When InGaNSb [R3m] is calculated with DFT (PBEsol) (remark: without LO-TO splitting), the highest Γ-point phonon frequency is 540 cm⁻¹.
We ran DFT (PBEsol) on orthorhombic Be₂ThB₂O₇ [Pmn2₁, orthorhombic] and found that its formation enthalpy is -2.94 eV per atom.
When ε-ZrH2 [I4/mmm] is calculated with DFT (PBEsol), the bulk resistivity at room temperature is 12.7 μΩ·cm.
In experiments on unstrained Sr3NSb (Pm-3m), the band gap is 1.15 eV (powder, diffuse reflectance). When antiperovskite Sr₃NSb [Pm3̄m, cubic] (+2.4% biaxial strain parallel to (111), zero out-of-plane strain) is calculated with DFT (PBEsol), the calculated lowest direct bandgap is 0.235 eV.
When cubic Bi₁₂ThO₂₀ (bismuth thorium oxide) [I23, cubic] is calculated with DFT (r2SCAN), the electron density-of-states effective mass is 0.87 mₑ, the smallest principal value of the conduction-band effective mass tensor is 0.51 mₑ, the largest principal value of the conduction-band effective mass tensor is 0.51 mₑ, the energy separation to the next conduction band at the CBM is 0.00 eV, the hole DOS mass is 2.95 mₑ and the hole effective mass in the lightest direction is 1.62 mₑ.
In the lab, MgTe (P63mc) shows a density of 3.81 g/cm³ (β, wurtzite) and a = 4.54, c = 7.395 Å. We ran DFT (PBEsol) on wurtzite MgTe [P6₃mc, hexagonal] and found that its density is 3.784 g/cm3, its ⟨dNN⟩ is 2.786 angstrom, its lattice constant a is 4.559 angstrom, its c is 7.407 angstrom and its mean distance d_avg of the 4 nearest atoms from the Mg site is 2.787 angstrom.
We ran DFT (PBE) on HoCrB4 [Cmmm] and found that its density is 7.44 g/cm3, its formation energy ΔEcp relative to the most competing phases is 6 meV per atom and its density of states at the Fermi level is 0.05 per eV per atom.
When rhombohedral NaHg₄As₃ (sodium mercury arsenide) [R3̄m, rhombohedral] is calculated with DFT (r2SCAN), the calculated energy band gap is 0.00 eV.
When orthorhombic Cs₂Mn₃FeSb₄ (cesium manganese iron antimonide) [Cmme, orthorhombic] is calculated with DFT (r2SCAN), the maximum local magnetic moment is 4.10 Bohr magnetons, the saturation magnetic polarisation Js is 0.00 T, the abs((N_↑ − N_↓)/(N_↑ + N_↓)) at EF is 0.0 % and the energy of the lowest non-ferromagnetic order relative to the ferromagnetic state is -153 meV per magnetic atom.
We ran DFT (r2SCAN) on ZnLa [Pm-3m] and found that its elastic stiffness coefficient c44 is 36.86 GPa, its polarization-averaged intraband plasma energy is 4.752 eV, its orientation-averaged ρλ product is 12.11 10⁻¹⁶ Ω m², its VRH Poisson's ratio is 0.265, its speed of sound (longitudinal, polycrystalline) is 3.648 km/s and its polycrystalline transverse sound velocity is 2.064 km/s.
When Sn3Ge2SiN8 [Pm] is calculated with DFT (PBEsol), the calculated lowest direct bandgap is 0.817 eV.
We ran r²SCAN+rVV10 on rhombohedral Au₃BSe₃ [R3c, rhombohedral] and found that its average volume per atom is 23.5 Å^3/atom.
Experimentally, unstrained PbF2 (cubic, Fm-3m) has a static permittivity of 29.3. When PbF2 [Fm-3m] (+1.5% shear strain between [110] and [001]) is calculated with DFT (PBE), the total (electronic + ionic) dielectric constant is 35.4.
When a nanosheet of monoclinic Bi₂InSbTe₆ [Cm, monoclinic] (2-layer-thick film) is calculated with PBE+D3(BJ), the energy of cleavage is 0.46 J/m^2.
When MgZnSn [F-43m] is calculated with PET-OMAD-S (machine-learned potential) (remark: without LO-TO splitting), the highest Γ-point phonon frequency is 195 cm⁻¹.
We ran r²SCAN+rVV10 on cubic KLiSiF₆ [F4̄3m, cubic] and found that its density is 2.90 g/cm3, its formation energy ΔEcp relative to the most competing phases is 40 meV per atom and its cohesive energy Ec is 4.81 eV per atom.